W2C (tungsten semicarbide) in No. 162, C 1s, reference: graphite, in space group 194 by r2SCAN -> core-level binding energy referenced to the Fermi level 283.57 eV, core-level shift -0.83 eV, ΔBE (initial-state contribution) 0.25 eV, screening contribution to the core-level shift -1.08 eV
YB4 (yttrium tetraboride) in No. 127, electron transport by r²SCAN + SOC (remark: The undoped crystal's own electrons and holes change the coefficient by 10 μV/K or more up to 10²¹ per cm³ at 300 K, up to 10²¹ at 600 K and up to 10²¹ at 900 K, and the second set's often at heavier doping and lower temperature too. Those values, of which some even have their sign reversed, hang on the overlap, and on giving electrons and holes the same relaxation time. r2SCAN can close a real gap. HSE06 gives these bands no gap) -> Seebeck coefficient at 600 K and a carrier concentration of 1e+18 cm⁻³ 2 μV K⁻¹, Seebeck coefficient at 600 K and a carrier concentration of 1e+19 cm⁻³ 2 μV K⁻¹, Seebeck coefficient at 600 K and a carrier concentration of 1e+20 cm⁻³ 2 μV K⁻¹, Seebeck coefficient at 600 K and a carrier concentration of 1e+21 cm⁻³ -6 μV K⁻¹
CaIrSb in No. 62 by r2SCAN -> average atomic basin volume of calcium from Bader analysis 13.3 Å^3, average atomic basin volume of iridium from Bader analysis 27.5 Å^3, average atomic basin volume of antimony from Bader analysis 24.0 Å^3
tetragonal barium titanium oxide in No. 99, oxygen vacancy (V_{O}), site 1b at 0.5 0.5 0.04 by r²SCAN with HSE06 band edges (remark: further charges may be stable; By its imaginary polar vibration the perfect crystal would distort at 0 K, and these numbers are for the undistorted form) -> unpaired-spin count for q = +2 0.00, unpaired-spin count for q = +1 1
Sc6Te2Se in No. 12 by PBEsol -> formation energy per atom -1.0 eV atom⁻¹
LaMn3Ti4O12 in No. 204 by r²SCAN+U (remark: metallic, and in good metals electrons carry most of the heat) -> Pugh's ratio B/G 2.02, longitudinal sound velocity 8.13 km/s, transverse sound velocity 4.44 km/s, v_m 4.95 km/s, Debye temperature θ_D 664 K, minimum phonon thermal conductivity 1.9 W/m·K
KSr2GaO4 in No. 63 by r2SCAN -> calculated smallest direct band-gap energy E_g,dir 2.92 eV
film of CrO2(100) on NbRu(101) by r²SCAN+rVV10 -> interfacial work of separation 4.76 J/m^2, minimum distance across the interface d_min 2.09 angstrom, contact potential difference Φ(film) − Φ(substrate) 1.94 eV
Ag5Sn in No. 155 by r2SCAN -> minimum optical phonon frequency ω_min at the Γ point (imaginary modes negative) 64.04 cm-1
molybdenite (molybdenum(IV) sulfide) in No. 194, calcium at the molybdenum position (Ca_{Mo}) by r²SCAN+rVV10 with HSE06 band edges (remark: further charges may be stable) -> 0–0 transition energy for hole capture starting from charge state -2 0.74 eV, relaxation energy for hole capture in charge state -2 0.03 eV, peak photon energy emitted if hole capture by the -2 charge state is radiative 0.71 eV, luminescence band width at 300 K for capture of a hole by the defect with charge -2 0.09 eV
Cu3As2O8 in No. 2 by PBEsol (remark: not the ground state) -> volume per atom 12 Å3/atom [observed: Cu3As2O8 (P21/c): volume 11.89 Å³/atom (diffraction)]
GeTa3S6 in No. 193 by r2SCAN -> density of states at the Fermi energy including spin-orbit interaction 0.25 per eV per atom
NiAgZn4, (100) slab, about 13 Å thick ({001} on the underlying tetragonal axes), with Cd for the outermost Zn by HSE06 -> N(E) within ~0.2 eV of E_F 0.314 states/eV per atom
monoclinic CaGe2O5, mobile holes (h⁺) by HSE06 + SOC -> maximum PF/τ at 300 K 16 ×10¹⁰ W/(m K² s), maximum PF/τ at 600 K 25 ×10¹⁰ W/(m K² s), maximum PF/τ at 900 K 27 ×10¹⁰ W/(m K² s)
NbMoMn4 in No. 216 by r2SCAN -> niobium 4d occupation number per atom 4.4, occupied Nb 4d band center relative to the Fermi level -2.04 eV, molybdenum 4d occupation number per atom 5.5, occupied Mo 4d band center relative to the Fermi level -1.90 eV, manganese 3d occupation number per atom 5.7, occupied Mn 3d band center relative to the Fermi level -2.92 eV
ordered AgGa0.5Al0.5O2 in No. 164, hydrogen interstitial defect (H_{i}) by HSE06 -> trap level E_t − E_v (+/0) 2.37 eV, trap depth E_c − E_t (+/0) 0.06 eV